Calculated properties

C$_{11}$H$_6$ClO$_3$P (P$\bar{1}$, No. 2), external pressure of 1.5 GPa
functional: PET-MAD-S 1.6+D3(BJ) (machine-learned potential)
volume: 10 Å³/atom
expt.: C11H6ClO3P (P-1) at ambient pressure: volume 11.48 Å³/atom (143 K, diffraction)

CaCu5-type YFe$_5$
functional: DFT-r2SCAN
shear modulus: 60 GPa
Young's modulus: 155 GPa

ScNb$_5$C$_6$ (C2/m, No. 12)
functional: DFT-r2SCAN
states at the Fermi level per eV per atom of its element (Sc 3d): 0.15
states at the Fermi level per eV per atom of its element (Nb 4d): 0.44
states at the Fermi level per eV per atom of its element (C 2p): 0.16

ternary skutterudite Co$_2$Ge$_3$Te$_3$
functional: DFT-r2SCAN
mean Bader basin volume (Co): 12.8 Å³
mean Bader basin volume (Ge): 18.9 Å³
mean Bader basin volume (Te): 27.6 Å³

wurtzite mercury telluride
functional: DFT-r2SCAN
density: 7.648 g/cm³
mean distance to the nearest neighbour: 2.848 Å
lattice constant a: 4.644 Å
lattice constant c: 7.629 Å
mean distance from the Te site to its 4 nearest neighbours: 2.850 Å
expt.: HgTe (F-43m): density 8.08 g/cm³ (single crystal, 298 K)

AgInSeS (Cc, No. 9)
functional: r2SCAN+rVV10
elastic constant (C46): -1.6 GPa

SrSnSi3O9 (P-6c2), F on O's site, site 12l at 0.09 0.4 0.11
functional: DFT-HSE06
transition level above valence band (+1/-1): 4.57 eV
transition level below conduction band (+1/-1): 1.16 eV

Au$_6$Ge$_2$Sb (C2/m, No. 12)
functional: DFT-r2SCAN
interband ε2 (3 eV): 7.2
interband ε2 (5 eV): 5.0

ScAs (100) on Zr$_2$Ni (110)
functional: r2SCAN+rVV10
work of separation: 2.35 J/m²
shortest distance across: 2.73 Å
contact potential: 0.874 eV

ZnV2O4 (I41/a)
functional: GW (G0W0@r2SCAN)
calculated band gap: 1.3 eV

TaCo$_2$Ga (Fm$\bar{3}$m, No. 225)
functional: DFT-PBEsol
net moment: 0.5 μB/atom

Sc$_2$Mg$_3$Al$_3$ (Pm, No. 6)
functional: DFT-r2SCAN
remark: metallic, and in good metals electrons carry most of the heat
bulk over shear modulus: 1.99
longitudinal sound speed: 6.50 km/s
transverse sound speed: 3.56 km/s
mean sound speed: 3.97 km/s
Debye temperature: 439 K
minimum lattice thermal conductivity: 1.0 W/(m K)

titanium trisulfide (P2$_1$/m, No. 11), point defect $\mathrm{N_{S}}$, at (0.62, 0.25, 0.83), Wyckoff 2e, for the growth condition that minimizes the defect's E$_f$
functional: r2SCAN+rVV10 with HSE06 band edges
formation energy with Fermi level at valence band top (charge 0): 2.59 eV
formation energy with Fermi level at valence band top (charge -1): 3.07 eV

Ba3Nb2O2(PO4)4 (P-1), holes
functional: r2SCAN with spin–orbit coupling
highest power factor over relaxation time (300 K): 5.0 ×10¹⁰ W/(m K² s)
highest power factor over relaxation time (600 K): 6.2 ×10¹⁰ W/(m K² s)

Sc$_3$Pd$_3$Zn$_2$ (P6$_3$/mcm, No. 193)
functional: DFT-r2SCAN
states at the Fermi level: 0.83 per eV per atom

Fe$_3$Ni (R$\bar{3}$m, No. 166)
functional: DFT-r2SCAN
elastic constant (C11): 334 GPa
elastic constant (C12): 150 GPa
elastic constant (C13): 89.6 GPa
elastic constant (C33): 375 GPa
elastic constant (C44): 74.7 GPa
elastic constant (C14): -32.3 GPa

ordered Mg$_{0.5}$Zn$_{0.5}$S(2 1 0) surface (Pna2$_1$, No. 33)
functional: DFT-r2SCAN
surface energy: 0.6 J/m2

TiTa$_5$Ru$_6$ (Immm, No. 71)
functional: DFT-r2SCAN
calculated band gap: 0.0 eV

ordered Na$_{0.5}$Li$_{0.5}$GaTe$_2$ (I$\bar{4}$, No. 82)
functional: DFT-r2SCAN
energy of formation: -0.7 eV/atom

La$_2$Pd$_5$Zn$_{12}$ (R$\bar{3}$m, No. 166)
functional: DFT-r2SCAN
electrons per atom (filled shells, Zn 3d): 10
band centre from the Fermi level (filled shells, Zn 3d): -7.46 eV

SrIn$_6$Sn$_5$ (Immm, No. 71)
functional: DFT-r2SCAN
states at the Fermi level per eV per atom of its element (Sr 4d): 0.44
states at the Fermi level per eV per atom of its element (In 5s): 0.11
states at the Fermi level per eV per atom of its element (In 5p): 0.34
states at the Fermi level per eV per atom of its element (Sn 5s): 0.097
states at the Fermi level per eV per atom of its element (Sn 5p): 0.46

C10H22O2Sn (P-1)
functional: r2SCAN+rVV10
mean electron mass: 3.40 m_e

baddeleyite (zirconia), point defect $\mathrm{Ru_{Zr}}$
functional: r2SCAN with HSE06 band edges
remark: further charges may be stable
relaxation energy (electron capture at charge 0): 1.24 eV
mean phonon energy (electron capture at charge 0): 59 meV
lower bound on the Huang Rhys factor (electron capture at charge 0): 21.0

Ca$_2$Zn$_2$P$_3$ (C2/m, No. 12)
functional: r2SCAN with spin–orbit coupling
remark: The undoped crystal's own electrons and holes change the coefficient by 10 μV/K or more up to 10¹⁸ per cm³ at 600 K and up to 10¹⁹ at 900 K, and the second set's often at heavier doping and lower temperature too. Those values hang on the gap, and on giving electrons and holes the same relaxation time. r2SCAN usually makes a gap too narrow. HSE06 gives these bands a gap of 0.98 eV
undoped Seebeck coefficient with scattering by density of states (300 K): 199 μV/K
undoped Seebeck coefficient with scattering by density of states (600 K): 110 μV/K
undoped Seebeck coefficient with scattering by density of states (900 K): 92 μV/K

zinc oxide (Pa$\bar{3}$, No. 205)
functional: DFT-HSE06
calculated band gap: 1.9 eV
expt.: ZnO (phase not stated): band gap 3.37 eV (intrinsic ZnO)

Sm$_3$Ga$_2$Sn$_3$ (Cmcm, No. 63)
functional: r2SCAN with the coupling to phonons
Sommerfeld coefficient γ in r2SCAN: 6.79 mJ/(mol K²)

Ti$_6$ZnSi (Pm$\bar{3}$, No. 200)
functional: DFT-r2SCAN
electron-phonon coupling constant λ: 0.657
electrons' mean free path at 300 K: 1.828 nm

Mo$_2$Ir$_2$PtB$_5$ (Imm2, No. 44)
functional: DFT-r2SCAN
permittivity at 633 nm (ε1): 1.6
permittivity at 633 nm (ε2): 21

10H-silicon carbide (P3m1, No. 156), uniaxial strain ∥ [0001]: +0.5%
functional: DFT-r2SCAN
mean transverse strain: -0.039 %

SrHg (Pm$\bar{3}$m, No. 221)
functional: DFT-PBEsol
density of states within about 0.4 eV of the Fermi level: 0.652 states/eV per atom

AcCo$_2$Si$_2$ (I4/mmm, No. 139)
functional: DFT-r2SCAN
remark: the magnetic order is undecided
largest atomic moment: 0.73 μB
lead of parallel spins over the best other order: -3 meV per magnetic atom

Li$_6$Mn$_2$ON$_2$S(1 1 2) surface (P4bm, No. 100)
functional: DFT-r2SCAN
surface energy: 0.6 J/m2